Computed values

Q: What does HSEsol give for Hg2MoSe2 (space group #160)?
A: The cell volume per atom is 22.4 Å3/atom.

Task: estimate the CHGNet 0.3.0 (machine-learned potential) result for B2Co2La (space group #139) (uniaxially strained by +1% along [001]).
Answer: cell volume per atom 13.0 Å3/atom

Q: What does PET-OMAD-S (machine-learned potential) give for marcasite FeS2 (space group #58) (pressure: 10 GPa)?
A: The cell volume per atom is 12.3 Å3/atom.
As measured, FeS2 (Pnnm) at ambient pressure has a volume of 13.61 Å³/atom (diffraction).

Task: estimate the DFT-PBE result for cubic Laves phase LaNi2.
Answer: cell volume per atom 16.7 Å3/atom
In experiments on it, the volume is 16.29 Å³/atom (diffraction).

Task: estimate the DFT-PBEsol result for AgAl (space group #164).
Answer: cell volume per atom 16.3 Å3/atom
In experiments on AgAl (R-3m), the volume is 17.18 Å³/atom (diffraction).

Task: estimate the DFT-PBE result for AgLaMg (space group #189).
Answer: cell volume per atom 26.5 Å3/atom

Task: estimate the r2SCAN+rVV10 result for Br4TeW (space group #9).
Answer: cell volume per atom 31.6 Å3/atom

Q: What does DFT-r2SCAN give for MnVO(PO4) (space group C2/c)?
A: The cell volume per atom is 11.3 Å3/atom.

Q: What does PET-OMat-S (machine-learned potential) give for TiTaAl2 (space group I4/mmm)?
A: The cell volume per atom is 16.4 Å3/atom.

Q: What does DFT-r2SCAN give for LuMgNi2P2 (space group #194)?
A: The cell volume per atom is 15.1 Å3/atom.

Task: estimate the DFT-r2SCAN result for ScNi2Si2 (space group I4/mmm).
Answer: cell volume per atom 13.7 Å3/atom

Task: estimate the DFT (LDA) result for B20 AlPt (space group #198).
Answer: cell volume per atom 14.2 Å3/atom